r2SCAN meta-GGA gives Ru4TaV3 (R-3m) a calculated E_g^SOC of 0.00 eV.

HSE06 hybrid DFT gives the random-alloy phase of Cd0.233Sr0.767CN2 (R-3m) a calculated E_g^SOC of 4.16 eV.

HSE06 hybrid DFT gives La2SnO2 (I4/mmm) a calculated E_g^SOC of 0.00 eV.

Measurements on Bi2CdCl12Cs4 (R-3m) find an optical gap of 3.33 eV (powder, diffuse reflectance). HSE06 hybrid DFT predicts that quadruple perovskite Bi2CdCl12Cs4 has a calculated E_g^SOC of 3.41 eV.